NiPd3Cu2 in P-3m1, double counting: fixed, bands: pbesol, kelvin: 600
functional: PBEsol+DMFT at 600 K with a fixed double counting, paramagnetic
paramagnet's gap by DMFT: 0.0 eV
paramagnet's largest lasting local moment along one axis by DMFT: 0.85 μB
largest instantaneous local moment along one axis by DMFT: 1.07 μB

Lu3AlO6 in R-3, at a temperature of 300 K
functional: r2SCAN meta-GGA
lattice thermal conductivity within one 100 nm grain (a): 5.7 W/(m K)
lattice thermal conductivity within one 100 nm grain (b): 5.7 W/(m K)
lattice thermal conductivity within one 100 nm grain (c): 4.9 W/(m K)

SrMgZnN2 in I4mm
functional: GGA-PBEsol
remark: without LO-TO splitting
highest zone-center phonon frequency: 728 cm-1

hexagonal La2O3 in P-3m1, N-Y pair (N_O–Y_La)
functional: PBE0
remark: the host may rearrange around N_O–Y_La(+2); the host may rearrange around N_O(+2)
binding energy (positive if they attract) (N_O(+2) + Y_La(0) → N_O–Y_La(+2)): 0.40 eV

HfSnPtSe6 in Cm
functional: MACE-MPA-0+D3(BJ) (machine-learned potential)
remark: without LO-TO splitting
highest zone-center phonon frequency: 209 cm-1

Cs3U2O7 in Cmcm
functional: r2SCAN+U
magnetisation: 0.050 T

Sc3As2Se in Immm
functional: r2SCAN meta-GGA
resistivity at 300 K of a square wire 8 nm wide in r2SCAN, with any correction for spin-orbit coupling: 29.5 μΩ cm
Drude lifetime of the electrons at 300 K in r2SCAN, with any correction for spin-orbit coupling: 17.1 fs
phonon-limited resistivity at 77 K by Ziman's formula in r2SCAN, with any correction for spin-orbit coupling: 1.79 μΩ cm
plasma energy in r2SCAN, with any correction for spin-orbit coupling: 4.12 eV
rise of the phonon-limited resistivity with temperature at 300 K in r2SCAN, with any correction for spin-orbit coupling: 0.383 % per K
ratio of the highest to the lowest resistivity by direction: 1.06

La2Au7Zn12 in P-3
functional: r2SCAN meta-GGA
states at the Fermi level: 0.40 per eV per atom

MgZnTiO4 in Cm
functional: HSE06 hybrid DFT
calculated band gap: 4.07 eV

Rh (111) on top of MnP-type IrSi (011)
functional: r2SCAN+rVV10
remark: this method failed its lab check
work of separation: 4.08 J/m²
work of adhesion (at most twice the metal's surface energy): 4.08 J/m²
contact angle: 58 degrees

Cs20BiAs3S16F8 in Amm2
functional: HSEsol
calculated band gap with spin-orbit coupling: 2.41 eV
density: 3.63 g/cm³
energy above competing phases: 68 meV/atom

KAu3In4 in P4/mmm
functional: r2SCAN meta-GGA
permittivity at 633 nm (ε1): -21
permittivity at 633 nm (ε2): 17

Rb3BS3 in P2_1/c
functional: r2SCAN+rVV10
rms displacement at 298 K (Rb, a): 0.190 Å
rms displacement at 298 K (Rb, b): 0.159 Å
rms displacement at 298 K (Rb, c): 0.159 Å
rms displacement at 298 K (B, a): 0.153 Å
rms displacement at 298 K (B, b): 0.128 Å
rms displacement at 298 K (B, c): 0.124 Å

BiScSnO5 in Pnma
functional: r2SCAN+rVV10
volume: 13.5 Å³/atom

TiAl3-type Pd3In, uniaxial strain ε = +2.25% along [110]
functional: r2SCAN meta-GGA
lattice constant a: 4.172 Å
lattice constant c: 7.387 Å
density: 11.22 g/cm³
mean distance to the nearest neighbour: 2.786 Å
shortest distance from In to its first shell of neighbours: 2.786 Å
longest distance from In to its first shell of neighbours: 2.981 Å
experiment: unstrained Pd3In (I4/mmm): a = 4.1, c = 7.476 Å

GaVSe3 in P2_1/m
functional: r2SCAN+rVV10
electron mass (along b): 1.2 m_e
electron mass (at 4° from a): 2.9 m_e
electron mass (at 4° from the normal to the ab plane): 21 m_e

TiCoPtCu in Pmmm
functional: r2SCAN meta-GGA
states at the Fermi level per eV per atom of its element (Ti 3d): 0.47
states at the Fermi level per eV per atom of its element (Co 3d): 0.24
states at the Fermi level per eV per atom of its element (Pt 5d): 0.065
states at the Fermi level per eV per atom of its element (Cu 3d): 0.082

ScInSnI6 in P312
functional: r2SCAN+rVV10
electrons per atom (filled shells, Sc 3d): 1.6
electrons per atom (filled shells, In 5s): 1.9
band centre from the valence band top (filled shells, In 5s): -2.93 eV
electrons per atom (filled shells, In 5p): 1.0
electrons per atom (filled shells, Sn 5s): 2.0
band centre from the valence band top (filled shells, Sn 5s): -5.58 eV

Na2MnCr2Se6 in C2/m
functional: r2SCAN meta-GGA
rms displacement at 298 K (Cr, a): 0.080 Å
rms displacement at 298 K (Cr, b): 0.081 Å
rms displacement at 298 K (Cr, c): 0.110 Å
rms displacement at 298 K (Se, a): 0.091 Å
rms displacement at 298 K (Se, b): 0.091 Å
rms displacement at 298 K (Se, c): 0.108 Å

Li2CuO2 in Immm, at a temperature of 600 K
functional: r2SCAN meta-GGA
frequency below which heat is carried in 100 nm grains (50%): 142 cm-1
frequency below which heat is carried in 100 nm grains (90%): 330 cm-1

KHgBe2F8 in C2/m
functional: r2SCAN meta-GGA
electron mass (along a): 9.4 m_e
electron mass (along b): 16 m_e

defect chalcopyrite HgAl2Te4
functional: r2SCAN+rVV10
rms displacement along one axis at 0 K (Hg): 0.044 Å
rms displacement along one axis at 0 K (Al): 0.055 Å
rms displacement along one axis at 0 K (Te): 0.042 Å

Tl2TaSCl5 in I4mm
functional: HSE06 hybrid DFT
volume: 28.7 Å³/atom

MgMnAu6 in C2/m
functional: r2SCAN meta-GGA
elastic constant (C11): 179 GPa
elastic constant (C12): 119 GPa
elastic constant (C13): 106 GPa
elastic constant (C22): 157 GPa
elastic constant (C23): 117 GPa
elastic constant (C33): 173 GPa

W2MoS5Te in P3m1
functional: r2SCAN+D3(BJ)
mean electron effective mass: 0.41 m_e

gahnite (ZnAl2O4), N-for-O substitution (N_O)
functional: r2SCAN with HSE06 band edges
unpaired electrons (charge +2): 1
unpaired electrons (charge +1): 2
unpaired electrons (charge 0): 1
unpaired electrons (charge -1): 0.00

Zn2GeSiN4 in P21, holes
functional: HSE06 + spin-orbit coupling
highest power factor over relaxation time (300 K): 29 ×10¹⁰ W/(m K² s)
highest power factor over relaxation time (600 K): 51 ×10¹⁰ W/(m K² s)
highest power factor over relaxation time (900 K): 57 ×10¹⁰ W/(m K² s)

Mg2ZrTiN4 in P2/m, P-for-N substitution (P_N) (next to 3 Mg, 1 Ti and 2 Zr), 1 out of 16
functional: Hartree-Fock
calculated widest gap near the Fermi level: 8.094 eV
calculated gap between filled and empty levels: 8.094 eV

ordered Sr0.75Ca0.25F2 in Pm-3m
functional: HSE06 hybrid DFT
calculated band gap: 8.97 eV

MgNiGa in I4mm
functional: GGA-PBEsol
formation energy: -0.29 eV/atom

rock-salt MgSe in Fm-3m, uniaxial [111] strain of -2.25%, laterally clamped
functional: GGA-PBEsol
calculated smallest direct gap: 2.511 eV
experiment: unstrained MgSe (zincblende, F-43m): band gap 4.0 eV

YSc2InN4 in Pmm2, -1% biaxial strain in the (010) plane
functional: vdW-DF-cx
calculated smallest direct gap: 0.713 eV